| crystal | space group | case | theory | remark | result | expt. |
|---|---|---|---|---|---|---|
| NaV2O4 | Pmc21 | - | r²SCAN+U | - | other spins edge below the valence band top 2.02 eV; other spins edge above the conduction band bottom 1.07 eV | - |
| a-In35.4Zn5.8O58.8 | - | - | r²SCAN+rVV10 | a learned potential made the glass; this method failed its lab check; its conductivities tend to be low | Allen-Feldman thermal conductivity (600 K) 0.897 W/(m K) | - |
| orthorhombic Bi2CdO5 | Pbca, no. 61 | - | a photovoltaic cell's simulation (drift-diffusion, with HSE06's gap and AMSET on r²SCAN's bands) | - | cell efficiency under the laser at 638 nm 21.6 %; fill factor under the laser at 638 nm 69 %; short-circuit current per watt under the laser at 638 nm 339 mA/W; open-circuit voltage under the laser at 638 nm 0.93 V | - |
| orthorhombic Ca3Pd7P2 | Cmmm, no. 65 | - | DFT (r2SCAN) | - | width of hyperbolic range 0.00 eV; mean interband ε2 from 800 to 2500 nm 30 | - |
| orthorhombic Zn2(AsO4)(OH) | Pnnm, no. 58 | - | DFT (r2SCAN) | - | highest phonon frequency 3742 cm-1; mean phonon frequency 516 cm-1; Debye temperature of the mean phonon frequency 990 K; widest phonon gap 2817 cm-1; zero point energy 96.0 meV/atom; isochoric specific heat at 298 K 0.550 J/(g K) | - |
| Pd8TcSe15 | P1 | - | r²SCAN+rVV10 | the magnetic order is undecided | largest atomic moment 2.38 μB; magnetisation 0.07 T; lead of parallel spins over the best other order 0.0 meV per magnetic atom | - |
| triclinic Ca2La2MgTi3O12 | P1, no. 1 | - | DFT (r2SCAN) | - | electronic permittivity 5.08; ionic permittivity 108; refractive index 2.25; birefringence 0.036; reflectance below the gap 0.148; electronic polarisability 32.3 Å³ per formula unit | - |
| monoclinic CaAuSi | C2/m, no. 12 | - | DFT (r2SCAN) | - | plasma frequency 4.28 eV; rms Fermi velocity 6.48 ×10⁵ m/s; resistivity times mean free path 18.9 ×10⁻¹⁶ Ω m²; lowest plasma frequency 3.12 eV; highest plasma frequency 4.76 eV; resistivity times mean free path along best axis 15.8 ×10⁻¹⁶ Ω m² | - |
| monoclinic Ca2TiTaO6 | C2/m, no. 12 | - | r²SCAN+U | - | mean electron effective mass 0.91 m_e | - |
| VN(100)/ScAlN2(100) [wurtzite (11-20)] interface | - | - | r²SCAN+rVV10 | - | shortest distance across 1.81 Å; interface dipole -0.713 eV | - |
| monoclinic AgAu4Zn | C2/m, no. 12 | - | DFT (r2SCAN) | - | shear modulus 17.3 GPa; Young's modulus 49.8 GPa; Poisson ratio 0.44; density 15.7 g/cm³; hydrostatic bulk modulus 138 GPa; universal anisotropy index 2.1 | - |
| rhombohedral Li2AgGe | R-3m, no. 166 | - | DFT (r2SCAN) | - | reflectance (450 nm) 27 %; reflectance (550 nm) 36 %; reflectance (633 nm) 63 %; reflectance (650 nm) 66 % | - |
| (1 0 1)-oriented tetragonal Pt5InP surface | P4/mmm, no. 123 | outermost layer Pt, subsurface Pt and InP | DFT (r2SCAN) | - | work function 4.87 eV | - |
| orthorhombic Sc2Pd4GaSi | Amm2, no. 38 | - | DFT (r2SCAN) | - | field gradient Vzz (Ga) -3.75 ×10²¹ V/m²; field gradient's asymmetry (Ga) 0.74; quadrupole coupling size (Ga) 15.5 MHz; highest NQR line (Ga) 8.43 MHz; field gradient Vzz (Si) 1.61 ×10²¹ V/m²; field gradient's asymmetry (Si) 0.48 | - |
| orthorhombic BaCaO2 | Pnma, no. 62 | 600 K | DFT (r2SCAN) | - | frequency below which heat is carried in 100 nm grains (50%) 68 cm-1; frequency below which heat is carried in 100 nm grains (90%) 324 cm-1 | - |
| patronite VS4 | C2/c | at 300 K | r²SCAN+rVV10 | - | frequency below which heat is carried (50%) 60 cm-1; frequency below which heat is carried (90%) 138 cm-1 | - |
| YbGa2 | P63/mmc | - | r²SCAN + SOC | The undoped crystal's own electrons and holes change the coefficient by 10 μV/K or more up to 10²¹ per cm³ at 300 K, up to 10²¹ at 600 K and up to 10²¹ at 900 K, and the second set's often at heavier doping and lower temperature too. Those values, of which some even have their sign reversed, hang on the overlap, and on giving electrons and holes the same relaxation time. r2SCAN can close a real gap | undoped conductivity over relaxation time (a, 300 K) 100 ×10¹⁸ per Ω m s; undoped conductivity over relaxation time (a, 600 K) 170 ×10¹⁸ per Ω m s; undoped conductivity over relaxation time (a, 900 K) 230 ×10¹⁸ per Ω m s; undoped conductivity over relaxation time (c, 300 K) 30 ×10¹⁸ per Ω m s; undoped conductivity over relaxation time (c, 600 K) 43 ×10¹⁸ per Ω m s; undoped conductivity over relaxation time (c, 900 K) 57 ×10¹⁸ per Ω m s | - |
| tetragonal Al6P5As | P-4m2, no. 115 | uniaxial strain ε = +0.8% along [001] | DFT-PBEsol | - | lowest optical phonon at the zone centre (negative if imaginary) 76.18 cm⁻¹; mean lattice thermal conductivity at 300 K 42.12 W/(m K); lattice thermal conductivity across the c axis at 300 K 48.15 W/(m K); lattice thermal conductivity along the c axis at 300 K 30.06 W/(m K); mean lattice thermal conductivity at 300 K with a single isotope of each element 42.12 W/(m K) | - |
| orthorhombic KNb3O8 | Cmcm, no. 63 | - | hybrid DFT (HSE06) | - | theoretical least direct gap 4.26 eV; theoretical band gap with spin-orbit coupling 4.13 eV | band gap 3.7 eV (powder) |
| rhombohedral MgCd4S2Se3 | R3m, no. 160 | uniaxial strain ε = -4.5% along [0001] | TM | - | volume 26.1 Å³/atom | - |
| tetragonal Ag3AsSe4 | I-42m, no. 121 | - | r²SCAN + SOC | The undoped crystal's own electrons and holes change the coefficient by 10 μV/K or more up to 10¹⁹ per cm³ at 300 K, up to 10²⁰ at 600 K and up to 10²⁰ at 900 K, and the second set's often at heavier doping and lower temperature too. Those values, of which some even have their sign reversed, hang on the gap, and on giving electrons and holes the same relaxation time. r2SCAN usually makes a gap too narrow. HSE06 gives these bands a gap of 0.56 eV | undoped conductivity over relaxation time (300 K) 0.45 ×10¹⁸ per Ω m s; undoped conductivity over relaxation time (600 K) 1.4 ×10¹⁸ per Ω m s; undoped conductivity over relaxation time (900 K) 3.2 ×10¹⁸ per Ω m s | - |
| tetragonal MgCdSe2 | I-42d, no. 122 | v_Se[0] center, under selenium-rich conditions | r²SCAN+rVV10 | - | formation energy 3.46 eV | - |
| monoclinic Mn2Au8Zn | C2/m, no. 12 | - | DFT (r2SCAN) | - | volume 16.8 Å³/atom | - |
| monoclinic TlCd2InCl6 | C2/c, no. 15 | - | r²SCAN+rVV10 | - | band centre from the valence band top (filled shells, In 5s) -1.92 eV; electrons per atom (filled shells, In 5p) 0.9; electrons per atom (filled shells, Cl 3p) 5.6; band centre from the valence band top (filled shells, Cl 3p) -2.62 eV | - |
| trigonal Th2N2S | P-3m1, no. 164 | 600 K | DFT (r2SCAN) | - | cubic forces at classical thermal displacements percent of harmonic 17; four phonon percent of heat carrying phonons scattering 9; tunnelling percent of conductivity 1 | - |
| tetragonal CaCuGa2Al | I-4m2, no. 119 | - | DFT (r2SCAN) | - | quadrupole coupling size (Cu) 4.22 MHz; highest NQR line (Cu) 2.11 MHz; field gradient Vzz (Ga) 2.12 ×10²¹ V/m²; field gradient's asymmetry (Ga) 0.29; quadrupole coupling size (Ga) 8.75 MHz; highest NQR line (Ga) 4.43 MHz | - |
| triclinic C13H12CuN2O8 | P-1, no. 2 | - | r²SCAN+rVV10 shifted to the HSE06 gap | - | refractive index at long wavelengths 1.72; electronic permittivity 2.94; refractive index at 589 nm 1.75; birefringence at long wavelengths 0.386; birefringence at 589 nm 0.419; Abbe number 31 | - |
| (1 1 0)-oriented perovskite Ti3AlC surface | - | outermost layer a half-occupied layer of Ti, subsurface TiAlC | DFT (r2SCAN) | - | outer atoms move out from slab middle (Ti) -0.34 Å | - |
| C24H24CoN6O4 | P-1 | - | r²SCAN+rVV10 | - | magnetisation 0.068 T | - |
| HfNi2Al5 | I4/mmm | - | DFT (r2SCAN) | - | unscreened plasma energy of free electrons 4.30 eV; least unscreened plasma energy over polarisations 2.93 eV; lowest plasmon 17.35 eV; sunlight absorbed by an opaque piece 44 %; daylight through a 10 nm film 23 %; width of hyperbolic range 0.00 eV | - |
| hexagonal W3GaC2 | P63/mmc, no. 194 | - | DFT-PBEsol | - | formation energy 0.09 eV/atom | - |
| tetragonal BaPd2Si4 | I4/mmm, no. 139 | - | DFT (r2SCAN) | - | nearest neighbours (Pd–Si) 2.37 Å; nearest neighbours (Ba–Si) 3.47 Å | - |